Within r²SCAN+rVV10, BiSn3Se6 (P21/m) is found to have a resistivity times mean free path along worst axis of 581 ×10⁻¹⁶ Ω m². Within r²SCAN+rVV10, C10H13ClN6O3 (P-1) is found to have a nearest neighbours (H–Cl) of 2.12 Å. triclinic GdAg14Cd6GaSn6Te14Se14 (P1) was studied in DFT-HSE06, where its computed band gap equals 0.6 eV. Within DFT-r2SCAN, orthorhombic ordered MgSn0.5Ge0.5N2 (Pmn21) (remark: signs depend on the cell's orientation) is found to have a second-harmonic coefficient (d32) of 1.14 pm/V, a second-harmonic coefficient (d31) of 0.50 pm/V and a second-harmonic coefficient (d33) of 0.45 pm/V. triclinic C12H14Cl2N2O8 (P-1) was studied in SevenNet-l3i5+D3(BJ) (machine-learned potential), where its volume equals 9 Å³/atom. Experimentally, C12H14Cl2N2O8 (P-1) has a volume of 10.17 Å³/atom (120 K, diffraction). cubic TiCo5 (F-43m) was studied in DFT (LDA), where its density of states within about 0.2 eV of the Fermi level equals 1.430 states/eV per atom, its spin polarisation near the Fermi level equals -60.22 % and its largest spin moment on one atom equals 1.593 μB. Ti3Pt on amorphous ZrO2 was studied in r²SCAN with HSE06 band edges (remark: a learned potential made the glass; doubtful), where its hole barrier equals 4.10 eV. Rb3Bi2NpS6 (C2/m) was studied in r²SCAN+rVV10, where its electron mass (at 2° from a) equals 0.55 m_e, its electron mass (along b) equals 0.60 m_e and its electron mass (at 2° from the normal to the ab plane) equals 9.7 m_e. Within r²SCAN+D3(BJ), hexagonal Sc5Ge3 (P63/mcm) is found to have a density of states within about 0.4 eV of the Fermi level of 0.566 states/eV per atom. Within DFT-HSE06, CsIBr2 (R-3m) is found to have an elastic constant C13 of 3.66 GPa, an elastic constant C33 of 17.66 GPa, an elastic constant C44 of 3.57 GPa, a Poisson's ratio (Hill average) of 0.308, a longitudinal speed of sound in a polycrystal of 1.738 km/s and a transverse speed of sound in a polycrystal of 0.915 km/s. A neutral Mg-on-Sn antisite (site 2 of 4) in MgLa2Sn9 (P4/mmm) (24-atom cell) was studied in DFT-HSE06, where its density of states within about 0.4 eV of the Fermi level equals 0.444 states/eV per atom. Within DFT-r2SCAN, Rh8Pt2Sn (C2/m) is found to have an electrons per atom (filled shells, Rh 4d) of 8.2, a band centre from the Fermi level (filled shells, Rh 4d) of -2.85 eV, an electrons per atom (filled shells, Pt 5d) of 8.8, a band centre from the Fermi level (filled shells, Pt 5d) of -3.82 eV, an electrons per atom (filled shells, Sn 5s) of 1.3 and a band centre from the Fermi level (filled shells, Sn 5s) of -8.84 eV. Ce2Ni2In (P4/mbm) was studied in DFT-r2SCAN, where its interband ε2 (3 eV) equals 19 and its interband ε2 (5 eV) equals 7.9. monoclinic Na3Mg2PaTe6 (C2/m) was studied in DFT-HSE06, where its computed band gap equals 2.1 eV. Within G0W0@r²SCAN, tetragonal Ba4Pd (I4/mmm) (start: r²SCAN) is found to have a lifetime of electrons at 2 eV by G0W0 of 2.7 fs, an inelastic mean free path of electrons at 2 eV by G0W0 of 0.8 nm, a lifetime of holes at 2 eV by G0W0 of 2.9 fs, an inelastic mean free path of holes at 2 eV by G0W0 of 1.3 nm and an inelastic mean free path of electrons at 5 eV by G0W0 of 0.3 nm. Electrons in YMgGa (P-62m) was studied in r²SCAN + spin-orbit coupling (remark: The undoped crystal's own electrons and holes change the coefficient by 10 μV/K or more up to 10²¹ per cm³ at 300 K, up to 10²¹ at 600 K and up to 10²¹ at 900 K, and the second set's often at heavier doping and lower temperature too. Those values hang on the overlap, and on giving electrons and holes the same relaxation time. r2SCAN can close a real gap. HSE06 gives these bands no gap), where its Seebeck coefficient at 300 K (doping 1e+18 per cm³) equals -16 μV/K, its Seebeck coefficient at 300 K (doping 1e+19 per cm³) equals -16 μV/K, its Seebeck coefficient at 300 K (doping 1e+20 per cm³) equals -18 μV/K and its Seebeck coefficient at 300 K (doping 1e+21 per cm³) equals -31 μV/K.